Simulation summary

half-Heusler TiRuSb (F$\bar{4}$3m, No. 216) was studied in r2SCAN meta-GGA, where its modulus of rigidity equals 40 GPa and its modulus of elasticity in tension equals 110 GPa.
Within r2SCAN+U, monoclinic Cl4 Cr1 Li2 (C2/c, No. 15) is found to have a modulus of rigidity of 12.3 GPa, a modulus of elasticity in tension of 32.3 GPa, a Poisson's ratio (μ) of 0.31, a calculated density of 2.40 g/cm³, a bulk modulus (K) of 28.7 GPa and a universal anisotropy of 0.83.
beta-P$_{4}$S$_{5}$ was studied in r2SCAN+rVV10, where its modulus of rigidity equals 9 GPa and its modulus of elasticity in tension equals 22 GPa.
Within r2SCAN+U, triclinic Mn5 O24 P6 Sn1 (P1, No. 1) is found to have a modulus of rigidity of 51.5 GPa, a modulus of elasticity in tension of 137 GPa, a Poisson's ratio (μ) of 0.33, a calculated density of 3.61 g/cm³, a bulk modulus (K) of 133 GPa and a universal anisotropy of 0.24.
Experiment gives Cs2 Hg3 Se4 (Ibam) a density of 6.83 g/cm³ (orthorhombic, X-ray density). Within r2SCAN+rVV10, orthorhombic Cs2 Hg3 Se4 (Ibam, No. 72) is found to have a modulus of rigidity of 11.2 GPa, a modulus of elasticity in tension of 29.3 GPa, a Poisson's ratio (μ) of 0.30, a calculated density of 6.81 g/cm³, a bulk modulus (K) of 24.8 GPa and a universal anisotropy of 0.28.
Within r2SCAN meta-GGA, tetragonal B1 Fe6 Ga2 (P4/mmm, No. 123) is found to have a modulus of rigidity of 43 GPa and a modulus of elasticity in tension of 118 GPa.
Experimentally, Mo1 Te2 (P21/m) has a density of 7.67 g/cm³ (β, monoclinic) and a bulk modulus of 24 GPa (1T' monoclinic, high-pressure XRD equation of state). Within r2SCAN+rVV10, monoclinic Mo1 Te2 (P2$_{1}$/m, No. 11) is found to have a modulus of rigidity of 17.7 GPa, a modulus of elasticity in tension of 46.2 GPa, a Poisson's ratio (μ) of 0.31, a calculated density of 7.46 g/cm³, a bulk modulus (K) of 27.9 GPa and a universal anisotropy of 17.
K4MgI6 (R-3c) was studied in r2SCAN+rVV10, where its modulus of rigidity equals 8 GPa and its modulus of elasticity in tension equals 21 GPa.
Within r2SCAN meta-GGA, apatite-type NaSr$_{3}$Gd(PO$_{4}$)$_{3}$F is found to have a modulus of rigidity of 40.4 GPa, a modulus of elasticity in tension of 104 GPa, a Poisson's ratio (μ) of 0.29, a calculated density of 4.40 g/cm³, a bulk modulus (K) of 81.7 GPa and a universal anisotropy of 0.40.
tetragonal Al5 Nb1 Si1 Ti1 (P4/mmm, No. 123) was studied in r2SCAN meta-GGA, where its modulus of rigidity equals 105 GPa and its modulus of elasticity in tension equals 249 GPa.
Within r2SCAN meta-GGA, SrZr(PO4)2 (P-1) is found to have a modulus of rigidity of 47.2 GPa, a modulus of elasticity in tension of 116 GPa, a Poisson's ratio (μ) of 0.23, a calculated density of 3.91 g/cm³, a bulk modulus (K) of 65.0 GPa and a universal anisotropy of 0.93.
Within r2SCAN meta-GGA, Ba2Pb (Pnma) is found to have a modulus of rigidity of 10.8 GPa, a modulus of elasticity in tension of 27.6 GPa, a Poisson's ratio (μ) of 0.27, a calculated density of 5.88 g/cm³, a bulk modulus (K) of 19.6 GPa and a universal anisotropy of 0.52.
monoclinic Fe7 Zr2 (C2/m, No. 12) was studied in r2SCAN meta-GGA, where its modulus of rigidity equals 64 GPa.
trigonal As2 Mg2 S3 Te2 (P$\bar{3}$m1, No. 164) was studied in r2SCAN+rVV10, where its modulus of rigidity equals 26 GPa and its modulus of elasticity in tension equals 66 GPa.
orthorhombic Na$_{2}$Mg$_{3}$(SO$_{4}$)$_{3}$(OH)$_{2}$·4H$_{2}$O (Cmc2$_{1}$, No. 36) was studied in r2SCAN meta-GGA, where its modulus of rigidity equals 17.4 GPa, its modulus of elasticity in tension equals 38.7 GPa, its Poisson's ratio (μ) equals 0.11, its calculated density equals 2.34 g/cm³, its bulk modulus (K) equals 10.4 GPa and its universal anisotropy equals 3.8.
Within r2SCAN+U+rVV10, triclinic Ag1 Co2 F12 (P$\bar{1}$, No. 2) is found to have a modulus of rigidity of 18.9 GPa, a modulus of elasticity in tension of 46.6 GPa, a Poisson's ratio (μ) of 0.23, a calculated density of 4.16 g/cm³, a bulk modulus (K) of 28.3 GPa and a universal anisotropy of 0.73.
tetragonal Al2 Mo1 Ti5 (I4/mmm, No. 139) was studied in r2SCAN meta-GGA, where its modulus of rigidity equals 59 GPa and its modulus of elasticity in tension equals 154 GPa.
tetragonal As4 Cd1 Ge1 In2 (I$\bar{4}$2m, No. 121) was studied in r2SCAN+rVV10, where its modulus of rigidity equals 29.7 GPa, its modulus of elasticity in tension equals 76.7 GPa, its Poisson's ratio (μ) equals 0.29, its calculated density equals 5.59 g/cm³, its bulk modulus (K) equals 61.9 GPa and its universal anisotropy equals 0.69.
rhombohedral Fe1 Ni2 O6 Rh1 (R3, No. 146) was studied in r2SCAN+U, where its modulus of rigidity equals 85.2 GPa, its modulus of elasticity in tension equals 224 GPa, its Poisson's ratio (μ) equals 0.31, its calculated density equals 6.21 g/cm³, its bulk modulus (K) equals 201 GPa and its universal anisotropy equals 0.05.
Within r2SCAN meta-GGA, hexagonal Ga1 Sr1 Zn1 (P$\bar{6}$m2, No. 187) is found to have a modulus of rigidity of 22.3 GPa, a modulus of elasticity in tension of 56.3 GPa, a Poisson's ratio (μ) of 0.26, a calculated density of 4.95 g/cm³, a bulk modulus (K) of 32.8 GPa and a universal anisotropy of 4.1.
Na2CoSn5 (C2) was studied in r2SCAN meta-GGA, where its modulus of rigidity equals 19 GPa and its modulus of elasticity in tension equals 49 GPa.
cubic Au1 Ca3 O1 (Pm$\bar{3}$m, No. 221) was studied in r2SCAN meta-GGA, where its modulus of rigidity equals 33.1 GPa, its modulus of elasticity in tension equals 84.2 GPa, its Poisson's ratio (μ) equals 0.27, its calculated density equals 5.19 g/cm³, its bulk modulus (K) equals 61.8 GPa and its universal anisotropy equals 0.16.
CaCu2Ge2 (I4/mmm) was studied in r2SCAN meta-GGA, where its modulus of rigidity equals 45.6 GPa, its modulus of elasticity in tension equals 117 GPa, its Poisson's ratio (μ) equals 0.28, its calculated density equals 6.02 g/cm³, its bulk modulus (K) equals 87.8 GPa and its universal anisotropy equals 0.33.
rhombohedral In2 S3 (R$\bar{3}$c, No. 167) was studied in r2SCAN meta-GGA, where its modulus of rigidity equals 28 GPa and its modulus of elasticity in tension equals 75 GPa.